Values from experiment

- Nd2Pd3Ge5 (Ibam, Z = 4, single crystal, single-crystal X-ray diffraction): unit-cell volume (measured) 749.6 Å³
- Ba3P3ClO10 (Pca21, 68 atoms per cell, 293 K, diffraction): unit-cell volume (measured) 1131 Å³